Simulation summary

O6 Ta1 V2 (P1, No. 1) by r2SCAN+U -> elastic tensor component C45 8.8 GPa, elastic tensor component C46 -1.2 GPa, elastic tensor component C56 10.4 GPa
Ag3 Al2 Mg2 (C2/m, No. 12) by r²SCAN -> elastic tensor component C44 44.9 GPa, elastic tensor component C55 22.8 GPa, elastic tensor component C66 42.5 GPa, elastic tensor component C15 -0.8 GPa, elastic tensor component C25 0.2 GPa, elastic tensor component C35 20.2 GPa
Co1 Pd3 (R-3m, No. 166), at 10 GPa by PET-OMat-S (machine-learned potential) -> mean atomic volume 13.6 Å³ per atom
Mg3AlGaSe6 (R3m), +3% uniaxial strain along [1-100], other dimensions held by rVV10 -> frequency of the lowest Γ-point optical mode (negative values denote imaginary frequencies) 20.34 1/cm
1L-WSTe/1L-PtTeS by r2SCAN+rVV10 with HSE06 band edges (remark: unreliable, as it has next to no gap; this method failed a lab check: barrier for holes) -> hole barrier from PtTeS into WSTe -0.881 eV
Ga1 Pd1 Rh1 Ti1 (I-4m2, No. 119) by r²SCAN -> bare Drude plasma energy 2.13 eV, lowest of the three principal unscreened plasma energies 1.69 eV, lowest plasmon excitation energy 13.33 eV, absorptance averaged over the solar spectrum in the opaque limit 46 %, daylight transmittance of a 10 nm film 18 %, bandwidth of hyperbolic dispersion 0.00 eV
Mg5 N4 Zn1 (Pmmn, No. 59), Br interstitial (Br_i) by r2SCAN, against HSE06's band edges -> defect donor level below the conduction band edge 0.85 eV, distance of the deepest charge transition level from the closer band edge 0.85 eV
Dy4 S4 Te3 (C2/m, No. 12), S vacancy (V_S), site 4g at 0 0.28 0, in the growth that favours it most by r2SCAN+rVV10 with HSE06 band edges (remark: further charges may be stable) -> formation energy (charge +2, Fermi level at VBM) -0.33 eV, formation energy (charge +1, Fermi level at VBM) 0.99 eV, formation energy (charge 0, Fermi level at VBM) 2.35 eV, formation energy (charge -1, Fermi level at VBM) 4.24 eV
C20H32MnN6O12 (P-1, No. 2) by r2SCAN+rVV10 -> E_f -0.51 eV/atom
Hf5 K4 O12 (P-3m1, No. 164) by GGA-PBEsol -> root-mean-square hole polaron radius 1.97 Å, hole self-trapping energy from the ab initio polaron equations 0.48 eV
In2 Ir5 Sn5 (I4mm, No. 107), Ge substitutional on In (Ge_In), 1 in 6 by r²SCAN -> a 8.565 Å, cell length c 6.465 Å, ⟨d_NN⟩ (dopant site, 10-fold coordination) 2.945 Å, change in cell volume per atom -0.753 %
sodium tetrabromogallate (NaGaBr4) (Pnma, No. 62) by r2SCAN+rVV10 -> effective mass of electrons 0.55 mₑ
Ag2 Ce1 Te4 Tl2 (C2/m, No. 12) by HSE -> calculated electronic band gap 0.70 eV
rhombohedral SnSb2Te4(0001)/tetragonal copper aluminum ditelluride (110) interface by r2SCAN+rVV10 -> work per unit area to separate the interface into two free surfaces 0.169 J/m^2, shortest nearest-neighbour distance across the interface 2.80 Å, interface dipole (ID) -0.638 eV
HfAl3 on Si(110) by r²SCAN -> interface energy 1.00 J/m^2
hexagonal cadmium selenide (10-10)/cubic rubidium hexachloroplumbate (111) heterojunction by r2SCAN+rVV10 with HSE06 band edges -> hole barrier from CdSe into Rb2PbCl6 1.78 eV, electron barrier from Rb2PbCl6 into CdSe 0.96 eV
Ce1 Co1 In5 (P4/mmm, No. 123) by RPBE -> B_0 58 GPa [expt.: bulk modulus 78.2 GPa (tetragonal HoCoGa5 type, powder, 295 K, high-pressure x-ray diffraction)]
Ba2 O5 Ta1 (Pnma, No. 62) by r²SCAN -> E_VBM − E_VBM(opposite spin) 0.14 eV, spin splitting between the conduction band edges 3.99 eV
HgxCd1−xTe (x = 0.6875)/Zn0.25Cd0.625Mg0.125Te heterostructure on a (001) CdTe substrate by HSE06+SOC -> electron barrier from Hg0.6875Cd0.3125Te into Zn0.25Cd0.625Mg0.125Te 0.982 eV, hole barrier from Hg0.6875Cd0.3125Te into Zn0.25Cd0.625Mg0.125Te 0.368 eV, calculated band gap of Hg0.6875Cd0.3125Te 0.105 eV, calculated band gap of Zn0.25Cd0.625Mg0.125Te 1.45 eV
HfAuIn (P-6m2), Ag substituting for Au, 1 in 12 by HISS (remark: doubtful) -> density of electronic states g(E) within roughly 0.4 eV on either side of the Fermi level 0.349 states/eV per atom
As2 Ba1 O6 (P63/mcm, No. 193), at 300 K by r²SCAN -> a-axis lattice thermal conductivity 16 W/(m·K), κ_ph ∥ b 16 W/(m·K), LTC along the c-axis 6.5 W/(m·K)
ScGa (Cmcm) by r²SCAN -> mean atomic volume 19.9 Å³ per atom [expt.: volume 19.98 Å³/atom (diffraction)]
Al1 As4 In6 P3 (Cm, No. 8), Sn substitutional on As (Sn_As) (site 4 of 4), 1 in 12 by HSE12s -> density of electronic states g(E) within roughly 0.4 eV on either side of the Fermi level 0.350 states/eV per atom
Ag2 Ge1 O6 Te1 (R3, No. 146) by r²SCAN (remark: signs depend on the cell's orientation) -> SHG coefficient d33 -7.32 pm/V, SHG coefficient d31 -1.22 pm/V, SHG coefficient d22 -0.65 pm/V, SHG coefficient d11 0.14 pm/V